Computed values

We ran r2SCAN meta-GGA on Mo5GeB2 (space group No. 140) and found that its bulk modulus is 272 GPa.

When Na2PtO2 (space group No. 71) is calculated with r2SCAN meta-GGA, the energy above hull is 0.0 meV/atom, the cohesive energy is 3.95 eV/atom, the density is 6.71 g/cm³ and the formation energy with spin-orbit coupling is -1.247 eV/atom.

When MoO3 (space group No. 161) is calculated with r2SCAN meta-GGA, the elastic constant (C11) is 69.1 GPa, the elastic constant (C12) is -11.6 GPa, the elastic constant (C13) is 21.6 GPa, the elastic constant (C33) is 153 GPa, the elastic constant (C44) is 14.9 GPa and the elastic constant (C14) is 11.5 GPa.

When Pt2Ag7Au2 (space group No. 12) is calculated with r2SCAN meta-GGA, the reflectance (450 nm) is 55 %, the reflectance (550 nm) is 60 %, the reflectance (633 nm) is 63 % and the reflectance (650 nm) is 64 %.

We ran r2SCAN meta-GGA on La3BeInS7 (space group No. 173) and found that its highest phonon frequency is 498 cm-1, its highest longitudinal phonon frequency at gamma is 495 cm-1, its mean phonon frequency is 201 cm-1, its Debye temperature of the mean phonon frequency is 386 K, its widest phonon gap is 140 cm-1 and its zero point energy is 37.4 meV/atom.

When Ca5Mg2Zn2Ga (space group No. 127) is calculated with r2SCAN meta-GGA, the states at the Fermi level is 0.72 per eV per atom.

We ran r2SCAN+U on RbTl2PuBr6 (space group No. 14) and found that its site moments (Pu) is 4.81 μB.

We ran r2SCAN with spin–orbit coupling on MoP4 (space group No. 15) (remark: The undoped crystal's own electrons and holes change the coefficient by 10 μV/K or more up to 10²⁰ per cm³ at 300 K, up to 10²⁰ at 600 K and up to 10²⁰ at 900 K, and the second set's often at heavier doping and lower temperature too. Those values, of which some even have their sign reversed, hang on the overlap, and on giving electrons and holes the same relaxation time. r2SCAN can close a real gap. HSE06 gives these bands a gap of 0.03 eV) and found that its undoped conductivity over relaxation time (third, 300 K) is 14 ×10¹⁸ per Ω m s, its undoped conductivity over relaxation time (third, 600 K) is 18 ×10¹⁸ per Ω m s and its undoped conductivity over relaxation time (third, 900 K) is 22 ×10¹⁸ per Ω m s.

When K2TlCl3 (space group No. 71) ((100)-plane biaxial strain: +1.5%) is calculated with DFT-LDA, the lowest optical phonon at the zone centre (negative if imaginary) is 50.44 cm⁻¹.

We ran GW (G0W0@r2SCAN) on Sr2Mg(BO3)2 (space group C2/m) and found that its computed least direct gap is 7.88 eV, its quasiparticle weight at valence top is 0.80, its quasiparticle weight at conduction bottom is 0.86, its computed band gap with spin-orbit coupling is 7.88 eV and its computed least direct gap with spin-orbit coupling is 7.88 eV. As measured, it has an optical gap of 7.21 eV (single crystal, UV cut-off edge in transmission).

When BaGa2Se4 (space group No. 66) is calculated with r2SCAN+rVV10, the energy above hull is 0.0 meV/atom, the cohesive energy is 4.00 eV/atom and the density is 4.91 g/cm³. As measured, it has a density of 4.78 g/cm³ (SrAl2Se4 type, directly measured density).

When In2Ga4Sn (space group No. 65) is calculated with r2SCAN meta-GGA, the mean Bader basin volume (In) is 25.6 Å³, the mean Bader basin volume (Ga) is 19.5 Å³ and the mean Bader basin volume (Sn) is 24.6 Å³.

When CsYVCl6 (space group No. 149) is calculated with r2SCAN+U+rVV10, the volume is 33 Å³ per atom.

When a F_O center in double perovskite Ba2InNbO6 is calculated with HSE06 hybrid DFT (remark: further charges may be stable), the transition level above valence band (+1/0) is 4.30 eV and the transition level below conduction band (+1/0) is 0.82 eV.

We ran r2SCAN meta-GGA on Rh5Ga6 (space group Immm) and found that its absorption of a small sphere in water (400 to 700 nm) is 18 μm²/μm³ and its absorption of a small sphere in water (700 to 1350 nm) is 5.7 μm²/μm³.

We ran r2SCAN meta-GGA on Li5BiO5 (space group No. 12) and found that its field gradient Vzz (Bi) is 30.3 ×10²¹ V/m², its field gradient's asymmetry (Bi) is 0.23, its quadrupole coupling size (Bi) is 310 MHz and its highest NQR line (Bi) is 51.4 MHz.

When the (023) face of Nb4BN2 (space group No. 63) is calculated with r2SCAN meta-GGA, the work function is 3.6 eV.

When Hf2V5Ni3 (space group No. 63) is calculated with r2SCAN meta-GGA, the computed band gap is 0.0 eV.

When Sn3(PO4)F3 (space group No. 146) is calculated with r2SCAN meta-GGA, the elastic constant (C15) is 2.2 GPa.

We ran r2SCAN meta-GGA on YMg5Ge (space group No. 139) and found that its volume is 22 Å³ per atom.

We ran DFT (PBEsol) on the (110) face of ScAgZn2 (space group No. 225) (4.5 Å thick film) and found that its surface energy is 1.3 J/m².

We ran r2SCAN meta-GGA on tetragonal BaWO4 and found that its formation energy is -2.9 eV per atom. When it is measured, the formation enthalpy is -402 kcal/mol (298 K).

We ran r2SCAN with HSE06 band edges on Ga vacancy in CuPt-ordered InGaP2 (space group R3m) and found that its zero phonon line (hole capture at charge -3) is 0.80 eV, its relaxation energy (hole capture at charge -3) is 0.11 eV, its emission peak if radiative (hole capture at charge -3) is 0.69 eV and its emission width at 300 K (hole capture at charge -3) is 0.18 eV.

When Li3TbY2S6 (space group No. 12) is calculated with r2SCAN meta-GGA (remark: 4f levels left out), the energy above hull is 0.0 meV/atom and the density is 3.71 g/cm³.

When TlAg2CdCl8 (space group No. 10) is calculated with HSE06 hybrid DFT, the computed least direct gap is 0.60 eV and the computed band gap with spin-orbit coupling is 0.60 eV.

When Pm-3n Mo3Ga(100) on Pnna GeAsSe(001) is calculated with r2SCAN+rVV10, the shortest distance across is 2.48 Å and the interface dipole is -1.10 eV.

When RbFeCl3 (space group No. 15) is calculated with r2SCAN+U, the elastic constant (C11) is 29.7 GPa, the elastic constant (C12) is 15.9 GPa, the elastic constant (C13) is 9.8 GPa, the elastic constant (C22) is 29.7 GPa, the elastic constant (C23) is 6.8 GPa and the elastic constant (C33) is 45.1 GPa.

We ran r2SCAN+rVV10 on KAuPuS3 (space group No. 63) and found that its magnetic moment is 0.0 μB per atom.

When MgB2C2 (space group No. 64) is calculated with HSE06 with spin–orbit coupling, the undoped Seebeck coefficient (900 K) is -12 μV/K.

We ran HSE06 hybrid DFT on triclinic Mg2B2O5 and found that its computed least direct gap is 7.27 eV.

We ran r2SCAN+rVV10 on R3m MoS2(0001) on Fm-3m LaN(100) and found that its work of separation is 0.713 J/m², its shortest distance across is 3.20 Å and its interface dipole is 1.65 eV.

We ran AMSET without the carriers' screening of phonons (r2SCAN's bands fitted to HSE06's, with spin-orbit coupling) on LaAgSe2 (space group P-421m) and found that its mobility of holes at 600 K by AMSET is 9 cm²/(V s), its peak power factor with holes at 600 K by AMSET is 4.8 μW/(cm K²), its Seebeck coefficient with 10¹⁹ holes per cm³ at 600 K by AMSET is 343 μV/K, its peak figure of merit with holes at 600 K for an assumed lattice is 0.18, its mobility of holes at 600 K by AMSET along the second-best axis is 7 cm²/(V s) and its rate at which polar phonons scatter holes in the pure crystal at 600 K is 276.3 per ps.